DFT results

Calculations on PbSbSe2I (C2/m) (at 6 GPa) with HSE yield a lattice parameter a of 13.81 Å, a cell length b of 4.021 Å, a c lattice constant of 10.26 Å, a ρ of 7.152 g/cm³, an average nearest-neighbor distance ⟨d_NN⟩ of 2.802 Å and a d_min(I–first shell) of 3.100 Å.

With HSE06+D3, we obtain for C10H5Cl2NO2 (P-1) a lattice parameter a of 7.575 Å, a cell length b of 8.256 Å, a c lattice constant of 8.754 Å, a ρ of 1.709 g/cm³, an average nearest-neighbor distance ⟨d_NN⟩ of 1.237 Å and a d_min(H–first shell) of 1.023 Å. Experiment gives it a = 7.5, b = 8.402, c = 8.732 Å (single crystal, 173 K, single-crystal X-ray diffraction, on the paper's own axes).

With revTPSS, we obtain for rocksalt ThN (Fm-3m) a lattice parameter a of 5.155 Å. Experiment gives ThN (Fm-3m) a = 5.159 Å (NaCl type, 298 K, melted, up to 1.2% oxygen impurity, Debye-Scherrer X-ray diffraction).

Calculations on YBCO-124 (Ba2YCu4O8) with B3LYP yield a lattice parameter a of 3.877 Å, a cell length b of 28.004 Å and a c lattice constant of 3.902 Å. In experiments on Ba2YCu4O8 (Cmmm), a = 3.869, b = 27.201, c = 3.839 Å (diffraction, on the paper's own axes).

Calculations on MoHf2C3 (C2/m) with r²SCAN yield a lattice parameter a of 5.561 Å, a cell length b of 3.212 Å, a c lattice constant of 7.839 Å, a ρ of 11.60 g/cm³, an average nearest-neighbor distance ⟨d_NN⟩ of 2.256 Å and an average bond length from Mo to its 6 closest atoms of 2.223 Å.

Calculations on AuPd2Pt (P4/mmm) with r²SCAN yield a lattice parameter a of 2.810 Å, a c lattice constant of 7.903 Å, a ρ of 16.09 g/cm³, an average nearest-neighbor distance ⟨d_NN⟩ of 2.776 Å, a d_min(Pd–first shell) of 2.764 Å and a longest Pd bond length in the first coordination shell of 2.841 Å.

Calculations on antifluorite Na2S (Fm-3m) with optB86b-vdW yield a lattice parameter a of 6.521 Å. Experimentally, it has a = 6.526 Å (antifluorite).

Calculations on Rh2NiCuAl4 (Amm2) (at 10 GPa) with r²SCAN yield a lattice parameter a of 4.139 Å, a cell length b of 5.650 Å, a c lattice constant of 8.364 Å, a ρ of 7.402 g/cm³, an average nearest-neighbor distance ⟨d_NN⟩ of 2.489 Å and a d_min(Cu–first shell) of 2.488 Å.

With r²SCAN, we obtain for ordered TiFe2Al0.5Ga0.5 (Pmma) (remark: doubtful: the cells may be in different spin or electronic states, so their differences needn't come from the stated change) a lattice parameter a of 4.208 Å, a cell length b of 5.677 Å and a c lattice constant of 8.416 Å.

With r²SCAN, we obtain for Zn3AuIr2 (Cmmm) a lattice parameter a of 4.219 Å, a cell length b of 12.72 Å, a c lattice constant of 3.147 Å, a ρ of 15.29 g/cm³ and an average nearest-neighbor distance ⟨d_NN⟩ of 2.602 Å.

Calculations on C10H22 (P-1) with rVV10 (remark: doubtful) yield a lattice parameter a of 3.990 Å and a cell length b of 4.537 Å. Experimentally, C10H22 (P-1) has a = 4.174, b = 4.724, c = 13.507 Å (150 K, on the paper's own axes).

Calculations on ordered Al0.5In0.5GaS2Se (P1) (uniaxial [010] strain of +2.4%) with HSE yield a lattice parameter a of 6.691 Å, a cell length b of 6.846 Å, a c lattice constant of 6.777 Å, a ρ of 3.809 g/cm³, an average nearest-neighbor distance ⟨d_NN⟩ of 2.330 Å and a d_min(Se–first shell) of 2.321 Å.

With r²SCAN, we obtain for a Sb-on-Se substitution (Sb_Se) in ZnBe3S3Se (R3m) (substitution level 1/4) a lattice parameter a of 3.576 Å, a c lattice constant of 36.07 Å, a ⟨d_NN⟩ (dopant site, 4-fold coordination) of 2.446 Å and a relative change in volume per atom of 1.288 %.

With HSE, we obtain for MgHgO2 (C2/c) a lattice parameter a of 12.45 Å, a cell length b of 3.154 Å, a c lattice constant of 5.747 Å, a ρ of 8.134 g/cm³, an average nearest-neighbor distance ⟨d_NN⟩ of 2.016 Å and a ∠(a, c) of the conventional cell of 111.6 °.

Calculations on Te substituting for S (next to 3 Nb) in a sheet of NiNb2S4Se2 (1 in 12) with r²SCAN yield a lattice parameter a of 3.345 Å, a cell length b of 18.10 Å, a vertical height h between the lowest and highest atoms of 3.502 Å, a ⟨d_NN⟩ (dopant site, 3-fold coordination) of 2.874 Å and an areal strain based on area per atom of 0.963 %.

Calculations on Bi substituting for Sn (site 2 of 3) in La2IrSn8 (Cmmm) (1 in 24) with r²SCAN yield a lattice parameter a of 6.754 Å, a cell length b of 6.761 Å, a c lattice constant of 12.51 Å, a ⟨d_NN⟩ (dopant site, 12-fold coordination) of 3.414 Å and a relative change in volume per atom of 0.627 %.

Calculations on GeTe2 (P-3m1) with GGA-PBEsol yield a lattice parameter a of 4.094 Å, a c lattice constant of 5.510 Å, a ρ of 6.805 g/cm³, an average nearest-neighbor distance ⟨d_NN⟩ of 2.884 Å and an average bond length from Te to its 6 closest atoms of 3.059 Å.

With r²SCAN, we obtain for InAgIrMg (F-43m) a lattice parameter a of 6.483 Å, a ρ of 10.71 g/cm³ and an average nearest-neighbor distance ⟨d_NN⟩ of 2.807 Å.

Calculations on CaAu2In2 (P-1) with r²SCAN yield a lattice parameter a of 4.810 Å, a cell length b of 5.340 Å and a c lattice constant of 9.434 Å.

With r²SCAN, we obtain for W2Fe6SiGe3 (I4mm) a lattice parameter a of 3.928 Å, a c lattice constant of 18.25 Å, a ρ of 11.19 g/cm³, an average nearest-neighbor distance ⟨d_NN⟩ of 2.430 Å, a d_min(Ge–first shell) of 2.372 Å and a longest Ge bond length in the first coordination shell of 2.461 Å.

Calculations on TiAl2MnO6 (R3) (ε_biax = -1% in the (0001) plane) with HSE (remark: not the ground state) yield a lattice parameter a of 4.919 Å, a c lattice constant of 13.39 Å, a ρ of 4.488 g/cm³, an average nearest-neighbor distance ⟨d_NN⟩ of 1.887 Å, a d_min(O–first shell) of 1.838 Å and a longest O bond length in the first coordination shell of 2.297 Å.

With GGA-PBEsol, we obtain for zircon-type VYbO4 a lattice parameter a of 6.995 Å and a c lattice constant of 6.171 Å. Experiment gives it a = 7.034, c = 6.243 Å (tetragonal).

With vdW-DF3-opt2, we obtain for hcp Cd a lattice parameter a of 2.970 Å and a c lattice constant of 5.702 Å. As measured, Cd (P63/mmc) has a = 2.98, c = 5.63 Å (hcp, 298 K).

With r²SCAN, we obtain for W2Ta5 (R-3m) a lattice parameter a of 4.631 Å, a c lattice constant of 19.60 Å, a ρ of 17.41 g/cm³ and an average nearest-neighbor distance ⟨d_NN⟩ of 2.745 Å.

With HSE06+D3, we obtain for CTe2 (Pnma) a lattice parameter a of 9.347 Å, a cell length b of 7.520 Å, a c lattice constant of 6.495 Å, a ρ of 3.888 g/cm³ and an average nearest-neighbor distance ⟨d_NN⟩ of 1.898 Å.

Calculations on SrCu2O2 (I41/amd) with HSE yield a lattice parameter a of 5.498 Å, a c lattice constant of 9.834 Å, a ρ of 5.513 g/cm³ and an average nearest-neighbor distance ⟨d_NN⟩ of 1.968 Å. In experiments on SrCu2O2 (I41/amd), a = 5.48, c = 9.82 Å and the density is 5.54 g/cm³ (single crystal, X-ray density, X-ray diffraction).

With r²SCAN, we obtain for IrPd2CoGe8 (C2) (at 9 gigapascals) a lattice parameter a of 5.776 Å, a cell length b of 11.15 Å, a c lattice constant of 5.713 Å, a ρ of 9.435 g/cm³, an average nearest-neighbor distance ⟨d_NN⟩ of 2.463 Å and a d_min(Ir–first shell) of 2.529 Å.

With LDA, we obtain for Sn2P2Se6 (P21/c) a lattice parameter a of 6.738 Å, a cell length b of 7.542 Å, a c lattice constant of 11.348 Å and a ∠(a, c) of 124.80 °. In experiments on it, a = 6.81, b = 7.679, c = 11.706 Å (diffraction structure determination, on the paper's own axes).

Calculations on marcasite-type OsAs2 with r2SCAN+rVV10 yield a lattice parameter a of 5.410 Å, a cell length b of 6.193 Å and a c lattice constant of 3.028 Å. Measurements on it find a = 5.406, b = 6.175, c = 2.994 Å (298 K, diffraction, on the paper's own axes).

With r²SCAN, we obtain for CdGaSbTe (R3m) (+1.5% biaxial strain in the (0001) plane) a lattice parameter a of 4.512 Å, a c lattice constant of 22.15 Å, a ρ of 5.504 g/cm³, an average nearest-neighbor distance ⟨d_NN⟩ of 2.719 Å, a d_min(Te–first shell) of 2.679 Å and a longest Te bond length in the first coordination shell of 2.835 Å.

Calculations on PdTa (P4/nmm) with GGA-PBEsol yield a lattice parameter a of 3.279 Å and a c lattice constant of 5.995 Å.